r2SCAN+rVV10 predicts that Cr2MnRb2Se6 (C2/m) has a saturation magnetization of 0.37 T.
r2SCAN+U+rVV10 gives Zn2MnBr8 (C2/m) a saturation magnetization of 0.11 T.
r2SCAN+rVV10 predicts that Tl3La2CeTe6 (C2/m) has a saturation magnetization of 0.026 T.
DFT-r2SCAN predicts that Rb2RuTa3O12 (R-3m) has a saturation magnetization of 0.042 T.
r2SCAN+U gives CaMg14CrO16 (Pmmm) a saturation magnetization of 0.15 T.
r2SCAN+rVV10 gives Ce2NaKS4 (Imma) a saturation magnetization of 0.11 T.
r2SCAN+U+rVV10 predicts that C6H12MnO14P2 (P-1) has a saturation magnetization of 0.18 T.
r2SCAN+rVV10 gives H6O2UF6 (C2/m) a saturation magnetization of 0.14 T.
DFT-r2SCAN predicts that W3RhTl2O12 (C2/m) has a saturation magnetization of 0.043 T and a Fermi-level spin polarization of -100 %.
DFT-r2SCAN gives Pt3PdFe6 (P2_1/m) a saturation magnetization of 1.72 T and a Fermi-level spin polarization of -57 %.
r2SCAN+U+rVV10 gives VNaFr2Cl6 (Fm-3m) a saturation magnetization of 0.084 T.
r2SCAN+rVV10 gives VU2Rb2S6 (C2/m) a saturation magnetization of 0.27 T and a Fermi-level spin polarization of 100 %.
DFT-r2SCAN predicts that Ga4Mg4Ba3 (Immm) has a saturation magnetization of 0.015 T and a Fermi-level spin polarization of 26 %.
DFT-r2SCAN predicts that NiFeTi2 (P4/mmm) has a saturation magnetization of 0.098 T and a Fermi-level spin polarization of -10 %.
r2SCAN+U predicts that Ni3K2F8 (C2/m) has a saturation magnetization of 0.36 T.
DFT-r2SCAN gives SnRuCoTa (F-43m) a saturation magnetization of 0.38 T.
DFT-r2SCAN gives InPt6Rh (C2/m) a saturation magnetization of 0.18 T and a Fermi-level spin polarization of -12 %.
r2SCAN+rVV10 predicts that ReAg3I2Cl6 (C2/m) has a saturation magnetization of 0.076 T and a Fermi-level spin polarization of 100 %.
In experiments on GdNiO3 (Pnma), the saturation moment per atom is 1.5 μB (powder, in a saturating field, 2 K, magnetization to 14 T). r2SCAN+U gives GdNiO3 (Pnma) a saturation magnetization of 1.72 T.
r2SCAN+rVV10 predicts that La5S8 (I-4) has a saturation magnetization of 0.035 T and a Fermi-level spin polarization of -100 %.
r2SCAN+U predicts that NpSrLi2Br8 (P-1) has a saturation magnetization of 0.086 T.
r2SCAN+rVV10 gives AmRb2Cl5 (Pnma) a saturation magnetization of 0.30 T.
r2SCAN+rVV10 gives Rb4CeSc3Te8 (R-3m) a saturation magnetization of 0.021 T.
r2SCAN+rVV10 predicts that C28H22CuN8O6 (P-1) has a saturation magnetization of 0.019 T.